{"compound": "CaScAs", "space_group": "I4/mmm", "method": "r2SCAN", "mean imaginary part of the interband dielectric function from 800 to 2500 nm": 7.8}
{"compound": "PtCr2O8", "space_group": "C2/m", "system": "holes in the valence band", "method": "HSE06 + SOC", "Seebeck coefficient S at T = 900 K and doping concentration 1e+18 cm⁻³ [μV K⁻¹]": 783, "Seebeck coefficient S at T = 900 K and doping concentration 1e+19 cm⁻³ [μV K⁻¹]": 584, "Seebeck coefficient S at T = 900 K and doping concentration 1e+20 cm⁻³ [μV K⁻¹]": 386, "Seebeck coefficient S at T = 900 K and doping concentration 1e+21 cm⁻³ [μV K⁻¹]": 185}
{"compound": "Cd4Te2SeS", "space_group": "I-42m", "method": "r2SCAN+rVV10", "average self-force constant of Cd [N/m]": 83, "average self-force constant of Te [N/m]": 115, "average self-force constant of Se [N/m]": 105, "average self-force constant of S [N/m]": 112}
{"compound": "Y2CoPt3Si4", "space_group": "P-4m2", "method": "r2SCAN", "incompressibility [GPa]": 159}
{"compound": "Zr5Co2Ir", "space_group": "I4/mcm", "method": "r2SCAN", "worst-axis ρ0λ [×10⁻¹⁶ Ω m²]": 21.6}
{"compound": "Na3AuIn2", "space_group": "Fd-3m", "method": "r2SCAN", "ħω_ph at 50% of cumulative ρ(77 K) [meV]": 8.6}
{"compound": "Ti2RhPdAl2", "space_group": "P-6m2", "method": "r2SCAN", "average volume of titanium atoms by Bader partitioning [Å3]": 10.9, "average volume of rhodium atoms by Bader partitioning [Å3]": 26.0, "average volume of palladium atoms by Bader partitioning [Å3]": 24.4, "average volume of aluminum atoms by Bader partitioning [Å3]": 8.6}
{"compound": "Ti5Te", "space_group": "P-62m", "method": "r2SCAN", "Drude plasma frequency [eV]": 2.87, "rms electron group velocity at EF [×10⁵ m/s]": 2.38, "electrical resistivity times electron MFP [×10⁻¹⁶ Ω m²]": 15.4, "minimum plasma energy ħω_p [eV]": 2.68, "largest principal plasma frequency [eV]": 3.21, "resistivity–mean free path product along the best axis [×10⁻¹⁶ Ω m²]": 11.0}
{"compound": "amorphous silicon aluminum oxynitride (Si0.89Al0.11O0.205N1.16)", "method": "r2SCAN+rVV10", "remark": "a learned potential made the glass", "gravimetric density [g cm⁻³]": 2.995, "Young's modulus of elasticity [GPa]": 228.930, "average number of nearest neighbors per cation": 4.031, "average nearest-neighbor bond length [Å]": 1.747, "energy of formation [eV atom⁻¹]": -1.327}
{"compound": "alpha-Zn2V2O7", "space_group": "C2/c", "system": "Mn on Zn's site", "method": "r2SCAN with HSE06 band edges", "ZPL position for hole capture by a center of charge 0 [eV]": 2.34}
{"compound": "SrTiO3", "space_group": "P21/m", "method": "PBEsol", "lowest ω_opt(Γ) (< 0 if imaginary) [cm^-1]": 62.00}
{"compound": "As2TeSe2", "space_group": "R-3m", "method": "HSE06+D3", "electronic contribution to the dielectric constant": 44.08, "min ω_opt(Γ) [cm^-1]": -93, "highest zone-centre vibrational frequency including the LO shift [cm^-1]": 248}
{"compound": "SrBi2SnO6", "space_group": "R3", "system": "-2.4% biaxial strain in the (10-10) plane", "method": "HSE06+BSE", "lowest direct exciton binding energy [eV]": 0.451, "n at 589 nm including e–h interaction": 2.254}
{"compound": "CaBi2O6", "space_group": "P-31m", "method": "r2SCAN", "ratio of bulk to shear moduli (K/G)": 2.09, "longitudinal elastic wave velocity (vl) [km/s]": 4.63, "transverse elastic wave velocity vt [km/s]": 2.50, "Debye velocity [km/s]": 2.79, "Debye temperature θD [K]": 339, "minimum lattice contribution to the thermal conductivity [W/m·K]": 0.89}
{"compound": "HgS", "space_group": "R3m", "measured": "HgS (F-43m): volume 25.05 Å³/atom (diffraction)", "method": "PET-OMAD-S (machine-learned potential)", "volume [Å³ per atom]": 25.3}
{"compound": "Al4SnO7", "space_group": "Pmn2_1", "system": "interstitial tin", "method": "r2SCAN with HSE06 band edges", "remark": "further charges may be stable", "no. of unpaired electrons for defect charge +4": 0.00, "no. of unpaired electrons for defect charge +3": 1, "no. of unpaired electrons for defect charge +2": 0.00, "no. of unpaired electrons for defect charge +1": 1, "no. of unpaired electrons for defect charge 0": 0.00}
{"compound": "BaIr", "space_group": "P63/mmc", "method": "r2SCAN", "DOS within ~0.2 eV of EF [states/eV per atom]": 1.335}
{"compound": "Na2CeSbTe4", "space_group": "P2/m", "method": "r2SCAN+rVV10", "electron effective mass along the b axis [m_0]": 0.18, "electron effective mass at 4° from the a axis [m_0]": 0.33, "conduction-band effective mass at 4° from the normal to the (001) plane [m_0]": 0.88}
{"compound": "PbSe3", "space_group": "P2_1/m", "method": "GW (G0W0 from HSE06)", "computed VBM–CBM gap [eV]": 0.66}
{"compound": "Hf2TaRu5Si2", "space_group": "P4/mbm", "method": "r2SCAN", "Hf-site Vzz [×10²¹ V/m²]": 9.86, "asymmetry parameter of the electric field gradient at Hf": 0.64, "magnitude of the Hf quadrupole coupling constant [MHz]": 803, "highest ν_NQR(Hf) [MHz]": 165, "Ta-site Vzz [×10²¹ V/m²]": -1.20, "asymmetry parameter of the electric field gradient at Ta": 0.00}
{"compound": "Sr3IrIn3Ge2", "space_group": "P-62m", "method": "r2SCAN", "mean imaginary part of the interband dielectric function from 800 to 2500 nm": 19}
{"compound": "TaC on AlGaN2(0001)", "method": "r2SCAN with HSE06 band edges", "remark": "this method failed its lab check", "n-type SBH [eV]": 2.04, "p-type SBH [eV]": 2.14}
{"compound": "BaCa2RhO5", "space_group": "Immm", "method": "r2SCAN", "electron density-of-states effective mass [m_0]": 5.4, "conduction-band effective DOS at 300 K [cm⁻³]": 3.1e+20, "energy difference from the first conduction band to the next with the same spin [eV]": 0.06, "effective mass of holes [m_0]": 3.3, "hole DOS effective mass [m_0]": 6.1, "valence band effective density of states Nv at 300 K [cm⁻³]": 3.8e+20}
{"compound": "CoTi2O2(PO4)2", "space_group": "P21/c", "method": "r2SCAN+U", "ratio of bulk to shear moduli (K/G)": 1.84, "longitudinal elastic wave velocity (vl) [km/s]": 7.09, "transverse elastic wave velocity vt [km/s]": 3.98, "Debye velocity [km/s]": 4.43, "Debye temperature θD [K]": 583, "minimum lattice contribution to the thermal conductivity [W/m·K]": 1.6}
{"compound": "NiIr3", "space_group": "Cmmm", "method": "r2SCAN", "Drude plasma frequency [eV]": 7.78, "rms electron group velocity at EF [×10⁵ m/s]": 5.84, "electrical resistivity times electron MFP [×10⁻¹⁶ Ω m²]": 5.34, "minimum plasma energy ħω_p [eV]": 7.33, "largest principal plasma frequency [eV]": 8.59, "resistivity–mean free path product along the best axis [×10⁻¹⁶ Ω m²]": 4.72}
{"compound": "SrAgTe2Se4", "space_group": "I-42m", "method": "r2SCAN+rVV10", "R at λ = 450 nm [%]": 42, "R at λ = 550 nm [%]": 49, "R at λ = 633 nm [%]": 52, "R at λ = 650 nm [%]": 52}
{"compound": "Ga2V3O8", "space_group": "C2/c", "method": "HSE06", "size of the largest magnetic moment inside any vanadium atomic sphere [μ_B]": 1.50}
{"compound": "Sr3Pd4Al7", "space_group": "C2/m", "method": "r2SCAN", "ε2^inter(0.5 eV)": 98, "ε2^inter(0.75 eV)": 52, "ε2^inter(1 eV)": 30, "ε2^inter(1.25 eV)": 23, "ε2^inter(1.5 eV)": 16, "ε2^inter(2 eV)": 11}
{"compound": "AlSe2", "space_group": "P-3m1", "method": "HSE06+D3(BJ)", "remark": "doubtful: it includes the strain energy of another functional's geometry", "total energy with respect to the P1 structure [meV atom⁻¹]": 117.1}
{"compound": "LaCu7O12", "space_group": "Im-3", "method": "r2SCAN+U", "magnetic moment per atom [μB per atom]": 0.00}
{"compound": "Ca2FeSbO6", "space_group": "I4/m", "method": "HSE06", "computed VBM–CBM gap [eV]": 3.54}
{"compound": "gamma-TaNO", "system": "-1.6% biaxial strain in the (001) plane", "method": "r2SCAN", "lowest ω_opt(Γ) (< 0 if imaginary) [cm^-1]": 82.52, "mean electronic dielectric constant ε∞": 6.664, "isotropically averaged refractive index n(λ → ∞)": 2.582}